Calculated properties

Formula & Space group & System & Method & Gibbs free energy relative to the stable Pourbaix phases at 1.23 V and pH 7 [eV per atom] & Fraction of non-O, non-H atoms dissolved or released as gas at pH 7 and 1.23 V [%] & Pilling–Bedworth ratio for the O-containing solids formed at pH 7 and 1.23 V \\
\hline
InIr2O6 & P21/m & pH: 7 & a Pourbaix diagram (r²SCAN, with tabulated energies of ions and oxides) & 0.10 & 0.00 & 1.2 \\